Computed values

r²SCAN run on Sc6PtAs2S3 in C2/m (remark: metallic, and in good metals electrons carry most of the heat) finished: ratio of bulk to shear moduli (K/G) = 1.78, longitudinal elastic wave velocity (vl) = 5.70 km/s, shear wave velocity = 3.24 km/s, vm = 3.60 km/s, ΘD = 400 K, minimum lattice thermal conductivity κ_min = 0.95 W/(m K)
r²SCAN run on Ti9Fe2Ru18B8 in P4/mbm finished: cell volume per atom = 12.3 Å³/atom; vs expt.: volume 12.32 Å³/atom (293 K, diffraction)
r²SCAN run on V5B2S in I4/mcm finished: ρ × λ (worst axis) = 12.6 ×10⁻¹⁶ Ω m²
r²SCAN run on ZrAgZn17 in R3m finished: cell volume per atom = 15.0 Å³/atom
the study of doping limits (r2SCAN, against HSE06's band edges) run on α-GaO(OH) finished: p-type doping limit relative to the valence band maximum = 1.61 eV, CBM energy minus n-type Fermi-level pinning energy = 1.22 eV
r²SCAN run on Cu2SO4 in C2/c, at 300 K finished: median speed of the phonons responsible for heat conduction along the easiest heat-flow direction = 1.7 km/s
PBEsol run on SrAuSn2 in Cmcm, -2% uniaxial strain along [100] finished: cell volume per atom = 26.7 Å³/atom
HSE06 + spin-orbit coupling run on Y4Te3Se4 in C2/m, hole-type charge carriers finished: peak τ-scaled power factor σS²/τ at 300 K = 16 ×10¹⁰ W/(m K² s), peak τ-scaled power factor σS²/τ at 600 K = 25 ×10¹⁰ W/(m K² s), peak τ-scaled power factor σS²/τ at 900 K = 26 ×10¹⁰ W/(m K² s)
r2SCAN with HSE06 band edges run on Sr2MgGe2O7 in P-421m, hydrogen interstitial, at the allowed chemical potentials that minimize its formation energy (remark: further charges may be stable) finished: formation energy (charge +1, Fermi level at VBM) = -2.34 eV, formation energy (charge -1, Fermi level at VBM) = 5.69 eV
r2SCAN+U run on CaCoTeO5 in C2/c finished: total magnetic moment per atom = 0.00 μ_B/atom
PBEsol run on TaCo2NiSi5 in P3m1 finished: E_f = -0.51 eV/atom
r²SCAN run on RuN2 in Pnnm, T/K = 600 finished: phonon frequency at which cumulative κ_lat reaches 50% of the total = 125 1/cm, phonon frequency at which cumulative κ_lat reaches 90% of the total = 243 1/cm
r2SCAN+rVV10 run on Ta2Ni(110) [I4/mcm] on CdSe(110) [F-43m] (remark: this method failed a lab check: work of separation) finished: ideal work of separation = 2.50 J/m²
PBEsol run on LaMo5O8 in P21/c (remark: the magnetic order is undecided) finished: largest atomic magnetic moment = 0.20 μ_B, saturation magnetisation μ_0M_s = 0.00 T, absolute DOS spin polarization at EF = 0.00 %, lowest energy among non-FM spin configurations, referenced to FM = -2 meV per magnetic atom
r2SCAN+rVV10 with HSE06 band edges run on beta-KBiS2, nitrogen replacing sulfur, at the allowed chemical potentials that minimize its formation energy (remark: further charges may be stable) finished: formation energy (charge +3, Fermi level at VBM) = 1.31 eV, formation energy (charge +2, Fermi level at VBM) = 2.08 eV, formation energy (charge +1, Fermi level at VBM) = 3.34 eV, formation energy (charge -1, Fermi level at VBM) = 4.27 eV
r2SCAN+U+rVV10 run on TlMnTiCl6 in Cc finished: size of the spin moment per manganese atom with spin-orbit interaction included = 4.48 μ_B, size of the spin moment per titanium atom with spin-orbit interaction included = 0.85 μ_B, total spin moment M_spin with spin–orbit coupling (SOC) = 6.00 μB per formula unit
HSE06 run on CaTiV(PO4)3 in Cc finished: largest unsigned sphere-projected magnetic moment among vanadium sites = 1.51 μ_B
r2SCAN+rVV10 run on amorphous Al0.5Si0.2Hf0.18La0.12Ox (remark: a learned potential made the glass; this method failed its lab check; its conductivities tend to be low) finished: Allen-Feldman thermal conductivity at 100 K = 0.376 W/(m K), Allen-Feldman thermal conductivity at 150 K = 0.556 W/(m K), Allen-Feldman thermal conductivity at 200 K = 0.693 W/(m K), Allen-Feldman thermal conductivity at 250 K = 0.795 W/(m K), Allen-Feldman thermal conductivity at 400 K = 0.967 W/(m K), Allen-Feldman thermal conductivity at 500 K = 1.02 W/(m K)
HSE06 + spin-orbit coupling run on Ag2HgSiSeS3 in Cm finished: 900 K conductivity-to-relaxation-time ratio (undoped) = 0.0018 ×10¹⁸ per Ω m s
r2SCAN+rVV10 run on K3TlTe2 in Ibam finished: energy above the convex hull = 36 meV per atom, cohesive energy Ec = 2.64 eV/atom, crystal density = 4.09 g/cc, E_form (SOC) = -0.940 eV/atom
r²SCAN run on Hf3CN2 in I4/mmm finished: E_f = -1.78 eV/atom
r2SCAN+U run on FrTi3F9 in C2/m finished: density of states at the Fermi energy including spin-orbit interaction = 0.23 per eV per atom
r2SCAN+U+rVV10 shifted to the HSE06 gap run on MoO(HSO4)(SO4) in P21/c finished: long-wavelength index of refraction = 1.83, high-frequency dielectric constant ε∞ = 3.34, RI at 589 nm = 1.87, long-wavelength birefringence = 0.088, birefringence at 589 nm = 0.093, constringence = 25
r²SCAN run on VIrGe in P-6m2 finished: Ge quadrupolar coupling magnitude = 79.5 MHz, highest Ge NQR frequency = 13.3 MHz